DFT results

ferric phosphate (FePO<sub>4</sub>) (space group P-1) was studied in r²SCANh, where its site magnetic moment (max.) equals 3.90 μB, its volume magnetization μ<sub>0M</sub> equals 0.00 T and its energy of the lowest non-ferromagnetic order relative to the ferromagnetic state equals -22 meV per magnetic atom. In experiments on FePO4 (Pnma), the ordered moment is 4.15 μB (for Fe, at 2 K, by neutron diffraction, on a powder).